Simulation summary

According to a learned potential, harmonic, on a structure that the potential relaxed and DFT didn't, orthorhombic Ca2CdAs2 (Cmc2_1) (element: Cd) has an ω_upper/ω_lower of the lowest phonon gap (MLIP, 1 if none) of 1, a MLIP zero-point energy E_ZPE of 27.2 meV per atom, a vibrational entropy at 298 K from a machine-learning potential of 183.0 J/(mol K), an average vibrational frequency of Cd from a machine-learning potential of 108 cm^-1 and a MLIP-predicted per-axis RMS thermal displacement of Cd atoms at 298 K of 0.103 Å.
According to r²SCAN, Sr2RhPtN (P4/mmm) has an E_above_hull of 71 meV per atom, a cohesion energy of 4.58 eV atom⁻¹, a DOS at EF of 0.18 per eV per atom, a γ_band of 2.15 mJ/(mol K²), a density ρ of 7.59 g/cm^3 and a spin-orbit-corrected formation energy per atom of -0.651 eV atom⁻¹.
According to r²SCAN, tetragonal Zr4CoPd (P4/mcc) has an E_above_hull of 19 meV per atom, a cohesion energy of 5.60 eV atom⁻¹, a DOS at EF of 1.07 per eV per atom, a γ_band of 15.18 mJ/(mol K²) and a density ρ of 7.64 g/cm^3.
At the r²SCAN level, tetragonal SrZn2GeSi (I4mm) shows an E_above_hull of 11 meV per atom, a cohesion energy of 3.05 eV atom⁻¹, a DOS at EF of 0.15 per eV per atom, a γ_band of 1.75 mJ/(mol K²) and a density ρ of 5.40 g/cm^3.
According to PBEsol+DMFT, tetragonal CaRuFeP2 (I-4m2) has a Sommerfeld coefficient γ of 4.745 mJ/(mol K²).
According to r²SCAN, AuSn2 with platinum occupying 3 out of 8 gold sites and gallium occupying 5 out of 16 tin sites (remark: it fails the test of stability) has a relative volume of formation of 1.15 %, a formation enthalpy ΔHf of -0.2780 eV/atom and a reaction energy for formation from competing phases of 0.0586 eV/atom.
According to r²SCAN, tetragonal ZrSnO4 (I-4m2) has a Cv (T = 50 K) of 14.4 J/(mol K), a Cv (T = 100 K) of 44.4 J/(mol K), a Cv (T = 200 K) of 88.8 J/(mol K), a Cv (T = 298 K) of 112.8 J/(mol K), a Cv (T = 600 K) of 138.0 J/(mol K) and a Cv (T = 1000 K) of 145.2 J/(mol K).
At the r²SCAN level, rhombohedral Sr2BiI (R-3m) shows a S at 298.15 K of 205.96 J/(mol K).
According to r²SCAN, Mo2AlC (R3m) has an E_above_hull of 77 meV per atom, a cohesion energy of 5.78 eV atom⁻¹, a DOS at EF of 0.45 per eV per atom, a γ_band of 4.28 mJ/(mol K²) and a density ρ of 7.25 g/cm^3.
At the r²SCAN level, alpha-B (R-3m) (at 5 GPa) shows a lowest optical-branch frequency at the BZ center (negative for an imaginary mode) of 496.9 cm^-1, an orientation-averaged linear thermal expansion coefficient αL(300 K) of 3.117 ×10⁻⁶ K⁻¹, a linear thermal expansion coefficient perpendicular to the c axis at 300 K of 3.358 ×10⁻⁶ K⁻¹, a CTE ∥ c at 300 K of 2.635 ×10⁻⁶ K⁻¹, a mode-averaged Grüneisen parameter at T = 300 K of 0.887 and an isobaric heat capacity Cp at T = 300 K of 10.53 J/(mol K). When B (phase not stated) at ambient pressure is measured, the linear thermal expansion coefficient is 5 10⁻⁶/K (273 to 373 K) and the heat capacity is 11.14 J/(mol K) (298 K). When B (β, R-3m) at ambient pressure is measured, the linear thermal expansion coefficient is 5 10⁻⁶/K (273 to 373 K). When B (β, rhombohedral, R-3m) at ambient pressure is measured, the Grüneisen parameter is 1 (high-temperature value, thermal expansion).
According to r²SCAN, monoclinic Y6C2OSe3 (C2/m) has an E_above_hull of 54 meV per atom, a cohesion energy of 5.98 eV atom⁻¹, a DOS at EF of 0.33 per eV per atom, a γ_band of 9.2 mJ/(mol K²) and a density ρ of 5.71 g/cm^3.
At the r²SCAN level, orthorhombic Zr3Pd4Si4 (Immm) shows an E_above_hull of 9 meV per atom, a cohesion energy of 5.68 eV atom⁻¹, a DOS at EF of 0.18 per eV per atom, a γ_band of 4.6 mJ/(mol K²) and a density ρ of 7.59 g/cm^3.
At the r²SCAN level, Cu3PS4 (Pmn21) shows a S_vib(50 K) of 23.2 J/(mol K), a S_vib(100 K) of 72.8 J/(mol K), a S_vib(200 K) of 161.6 J/(mol K), a S_vib(298 K) of 228.0 J/(mol K), a S_vib(600 K) of 358.4 J/(mol K) and a S_vib(1000 K) of 458.4 J/(mol K).
According to r²SCAN, tetragonal SrZnGaAl2 (I4mm) has an E_above_hull of 0.0 meV per atom, a cohesion energy of 3.07 eV atom⁻¹, a DOS at EF of 0.23 per eV per atom, a γ_band of 2.75 mJ/(mol K²) and a density ρ of 4.49 g/cm^3.
According to PBEsol+DMFT, rhombohedral Fe2Se3 (R-3c) has a Sommerfeld coefficient γ of 8.430 mJ/(mol K²).
At the GGA-PBEsol level, trigonal TiNb2Ir9 (P-3m1) shows an orientation-averaged linear thermal expansion coefficient αL(300 K) of 6.086 ×10⁻⁶ K⁻¹, a mode-averaged Grüneisen parameter at T = 300 K of 2.274, an isobaric heat capacity Cp at T = 300 K of 291.0 J/(mol K) and a S at 298.15 K of 393.7 J/(mol K).
At the r²SCAN level, Li6O(PO4)Br (F-43m) shows a Cv (T = 50 K) of 34 J/(mol K), a Cv (T = 100 K) of 88 J/(mol K), a Cv (T = 200 K) of 177 J/(mol K), a Cv (T = 298 K) of 230 J/(mol K), a Cv (T = 600 K) of 291 J/(mol K) and a Cv (T = 1000 K) of 311 J/(mol K).
According to PBEsol+DMFT, tetragonal SrPd2GaP (I4mm) has a Sommerfeld coefficient γ of 4.995 mJ/(mol K²).
According to PBEsol+DMFT at 600 K with a fixed double counting, Nb2CoB2 (Immm) has a magnetic-ion contribution to the states at the poorer edge of the DMFT gap (0 if there is no gap or a wide band sets it) of 0.00 % and an electronic heat capacity coefficient by DMFT of 10.15 mJ/(mol K²).
According to r²SCAN+U, tetragonal Mn(AsF6)2 (I-42d) has a Cv (T = 50 K) of 72 J/(mol K), a Cv (T = 100 K) of 136 J/(mol K), a Cv (T = 200 K) of 236 J/(mol K), a Cv (T = 298 K) of 290 J/(mol K), a Cv (T = 600 K) of 348 J/(mol K) and a Cv (T = 1000 K) of 364 J/(mol K).
At the r²SCAN, harmonic, at constant volume level, tetragonal Ni2Be (I4/mmm) shows a harmonic heat capacity at 298 K by r2SCAN of 61.5 J/(mol K).
At the r²SCAN level, rhombohedral Ni3ZrS3 (R-3) shows an E_above_hull of 72 meV per atom, a cohesion energy of 4.94 eV atom⁻¹, a DOS at EF of 0.23 per eV per atom, a γ_band of 3.78 mJ/(mol K²) and a density ρ of 5.79 g/cm^3.
According to r²SCAN, orthorhombic ordered W0.75Mo0.25 (Cmcm) has an E_above_hull of 2 meV per atom, a cohesion energy of 7.39 eV atom⁻¹, a DOS at EF of 0.40 per eV per atom, a γ_band of 0.94 mJ/(mol K²), a density ρ of 16.97 g/cm^3 and a spin-orbit-corrected formation energy per atom of 0.002 eV atom⁻¹.
At the r²SCAN+rVV10 level, amorphous Ge32Sb16Se31Te21 (remark: a learned potential made the glass) shows a phonon entropy Sph (T = 300 K) of 5.28 k_B per atom and a ZPVE of 22.8 meV per atom.
According to PBEsol+DMFT, the (001) surface plane of cubic V4SiSe8 (F-43m) (5.0 Å film) has a Sommerfeld coefficient γ of 126.01 mJ/(mol K²).
According to PBEsol+DMFT, Pt2NiAgCo8 (P2/m) has a Sommerfeld coefficient γ of 250.9 mJ/(mol K²).
According to r²SCAN, rhombohedral ZrMnZn17 (R3m) has an E_above_hull of 37 meV per atom, a cohesion energy of 1.87 eV atom⁻¹, a DOS at EF of 0.23 per eV per atom, a γ_band of 10.3 mJ/(mol K²) and a density ρ of 7.42 g/cm^3.
At the r²SCAN level, monoclinic Y2Ga5 (C2/m) shows an E_above_hull of 0.0 meV per atom, a cohesion energy of 3.87 eV atom⁻¹, a DOS at EF of 0.24 per eV per atom, a γ_band of 3.99 mJ/(mol K²) and a density ρ of 6.22 g/cm^3.
According to PBEsol+DMFT, tetragonal Cr3Mn4 (I4/mmm) has a Sommerfeld coefficient γ of 36.239 mJ/(mol K²).
At the r²SCAN level, tetragonal Ca8P5Cl (I-4) shows a S_vib(50 K) of 31 J/(mol K), a S_vib(100 K) of 126 J/(mol K), a S_vib(200 K) of 304 J/(mol K), a S_vib(298 K) of 428 J/(mol K), a S_vib(600 K) of 662 J/(mol K) and a S_vib(1000 K) of 839 J/(mol K).
At the r²SCAN, harmonic, at constant volume level, orthorhombic Dy2O3 (Pbcn) shows a harmonic heat capacity at 298 K by r2SCAN of 102.5 J/(mol K). In the lab, Dy2O3 (Ia-3) shows a heat capacity of 116.3 J/(mol K) (298.15 K, evaluated compilation).
According to r²SCAN, CaLa2Ag (Immm) has an E_above_hull of 73 meV per atom, a cohesion energy of 3.29 eV atom⁻¹, a DOS at EF of 1.28 per eV per atom, a γ_band of 12.04 mJ/(mol K²) and a density ρ of 5.50 g/cm^3.